DFT results

| Crystal | Symmetry | Case | Method | Remark | Result | experimental value |
|---|---|---|---|---|---|---|
| Sr2ZnIn2 | C2/m | - | r²SCAN | - | volume-normalized absorption cross section of a small nanosphere in water (400–700 nm) 21 μm²/μm³; volume-normalized absorption cross section of a small nanosphere in water (700–1350 nm) 6.1 μm²/μm³ | - |
| film of Mg (0001) (P63/mmc) on TaP (103) (I41md) | - | - | r2SCAN+rVV10 | - | interfacial work of separation 1.69 J m-2; shortest film–substrate distance 2.46 angstrom; contact potential difference -1.11 eV | - |
| BaSrCdAsP | Cmc21 | - | r2SCAN+rVV10 shifted to the HSE06 gap | - | refractive index in the long-wavelength limit 2.95; high-frequency relative permittivity 8.70; real part of the complex refractive index at 589 nm 3.58; long-wavelength birefringence 0.054; birefringence value (Δn) at λ = 589 nm 0.274; photon energy hν at the 1 per micron onset of direct absorption 1.62 eV | - |
| Cs2NiPuO6 | C2/m | - | r2SCAN+U | - | conduction-band density-of-states effective mass 7.2 m₀; effective density of states for electrons at T = 300 K 4.9e+20 cm⁻³; ΔE to next CB (same spin) 0.12 eV; ΔE from CBM to opposite-spin CBM 1.02 eV; valence-band hole effective mass 11 m₀; m*_DOS,h 6.0 m₀ | - |
| LaSeF | P63/mmc | - | r²SCAN | - | average volume per atom 21 A^3/atom | - |
| Fe4CoIrSi2 | P-4m2 | - | r²SCAN | - | total magnetic moment per atom 1.3 Bohr magnetons per atom | - |
| berthierite (FeSb2S4) | Pnma | - | vdW-DF-cx | - | formation energy -0.3 eV atom⁻¹ | formation enthalpy = -256.2 kJ/mol, or -0.3793 eV/atom (298.15 K, critical compilation of equilibrium and calorimetric data) |
| film of Tc (10-10) (P63/mmc) on CdP2 (100) (Pna21) | - | - | r2SCAN+rVV10 | this method failed a lab check: work of separation | interfacial work of separation 2.29 J m-2 | - |
| NdCrTeO6 | P-31c | - | r2SCAN+U | - | Curie–Weiss temperature excluding 4f moments -28 K | - |
| layered hexagonal MgMoN2 | - | - | an optimally tuned hybrid (PBE-based) | - | tuned short-range Hartree–Fock exchange fraction 7.7 %; spread of the Wannier function used for tuning 3.36 Å² | - |
| MgZn2(0 0 1) surface | C2/c | film 7.2 angstroms in thickness | LDA | doubtful: it includes the strain energy of another functional's geometry | E_surf 0.6 J m-2 | - |
| SrCa2Sc6O12 | P-3 | - | HSE06 | - | high-frequency relative permittivity 3.91; index of refraction 1.98; birefringence 0.039; sub-gap reflectivity R 0.108; electronic polarizability αe 29.9 Å³ per formula unit | - |
| Mg3TcH7 | P63/mmc | - | r²SCAN | - | shear modulus G 48.8 GPa; Young's modulus of elasticity 118 GPa; Poisson ratio 0.21; mass density 2.82 g/cm^3; bulk modulus −V(∂P/∂V) 64.9 GPa; universal elastic anisotropy index 0.19 | - |
| SrNi2Si2 | Cmcm | - | r²SCAN | - | C44 51.0 GPa; C55 18.2 GPa; C66 93.5 GPa | - |
| MgHfFe4 | F-43m | neutral Hf-on-Mg antisite, 24-atom supercell, elemental reference states | TM | doubtful: it includes the strain energy of another functional's geometry | ΔEf -1.3 eV | - |
| Li3Ce3PuSe8 | R-3m | - | r2SCAN+rVV10 | - | computed band gap with SOC 0.00 eV | - |
| film of Mg (0001) (P63/mmc) on LiGa (111) (Fd-3m) | - | - | r2SCAN+rVV10 | - | interfacial work of separation 0.808 J m-2; shortest film–substrate distance 2.67 angstrom; contact potential difference 0.750 eV | - |
| MgCrF5 | Immm | - | r2SCAN+U shifted to the HSE06 gap | - | photon energy hν at the 1 per micron onset of direct absorption 6.86 eV; computed absorption threshold measured from the band-gap energy 1.32 eV; photon energy hν at the 10 per micron onset of direct absorption 6.94 eV; optical absorption coefficient for vertical transitions at a wavelength of 589 nm 0.00 per μm; photovoltaic efficiency limit of a 0.5 μm film from direct optical transitions 0.0 % | - |
| Cd2STe | R3m | R3m order with 50% unlike pairs | SevenNet-l3i5 (machine-learned potential) | - | average volume per atom 31 A^3/atom | - |
| Fe58Co28Zr14 glass | - | - | r²SCAN | a learned potential made the glass; some cells are partly ordered | ρ 7.80 g/cm^3 | - |
| C4H8Cl2NpO3 | C2/c | - | r2SCAN+rVV10 | - | C46 -1.2 GPa | - |
| AgCuCdSiTe4 | I-4 | Pm dopant on a Cd site, growth conditions most conducive to defect formation | r2SCAN+rVV10 with HSE06 band edges | - | ΔHf (EF = E_VBM + Eg/2) 1.93 eV | - |
| La3MgGaSe7 | P63 | - | r2SCAN+rVV10 | - | computed minimum direct band gap 2.55 eV | - |
| AuGeAs | C2 | 300 K | r²SCAN | - | κL ∥ a (within one 100 nm grain) 6.1 W/mK; b-axis lattice thermal conductivity of a single 100 nm grain 9.4 W/mK; lattice thermal conductivity κL of an individual 100 nm crystallite along the c axis 10 W/mK | - |
| Rb2LiAlAs2 | Ibam | - | r2SCAN+rVV10 shifted to the HSE06 gap | - | refractive index in the long-wavelength limit 2.53; high-frequency relative permittivity 6.38; real part of the complex refractive index at 589 nm 2.83; long-wavelength birefringence 0.111; birefringence value (Δn) at λ = 589 nm 0.166; photon energy hν at the 1 per micron onset of direct absorption 2.36 eV | - |
| TiMn2P12 | C2/c | - | r²SCAN | - | net magnetization 0.025 T; spin polarization P at the Fermi energy 0.0 % | - |
| Ni3Ti-type TiPt3 | - | Na dopant on a Pt site (site 1 of 2), x_Na = 8.33% | PBEsol | doubtful: the average over energy may be far from the value at the Fermi level itself, and can even change the other way | density of electronic states g(E) within roughly 0.4 eV on either side of the Fermi level 0.541 states/eV per atom | - |
| SnPd3Te2Se6 | P1 | - | PET-OMAD-S (machine-learned potential) | - | shear modulus (VRH average) 24.57 GPa; Hill-averaged Young's modulus 64.27 GPa; ν_VRH 0.308; longitudinal wave speed cL in a polycrystal 3.436 km/s; polycrystalline shear wave velocity 1.811 km/s; elastic-constant Debye temperature TD 216.6 K | - |
| In5GaP4Sb2 | Pm | - | PET-OMAD-S (machine-learned potential) | - | average volume per atom 27 A^3/atom | - |
| Ca3B2S6 | C2/c | negative charge carriers (e⁻) | HSE06 + SOC | - | thermopower at 600 K for a doping level of 1e+18 cm⁻³ -714 μV K⁻¹; thermopower at 600 K for a doping level of 1e+19 cm⁻³ -516 μV K⁻¹; thermopower at 600 K for a doping level of 1e+20 cm⁻³ -319 μV K⁻¹; thermopower at 600 K for a doping level of 1e+21 cm⁻³ -132 μV K⁻¹ | - |
| AgAuCr2Se4 | P-6m2 | - | r2SCAN shifted to the HSE06 gap | - | refractive index in the long-wavelength limit 3.00; high-frequency relative permittivity 8.99; real part of the complex refractive index at 589 nm 3.73; long-wavelength birefringence 0.185; birefringence value (Δn) at λ = 589 nm 0.062; photon energy hν at the 1 per micron onset of direct absorption 1.96 eV | - |
| MgMn3O7 | R-3 | - | r2SCAN+U | - | C11 324 GPa; C12 84.2 GPa; C13 49.3 GPa; C33 109 GPa; C44 7.6 GPa; C14 0.1 GPa | - |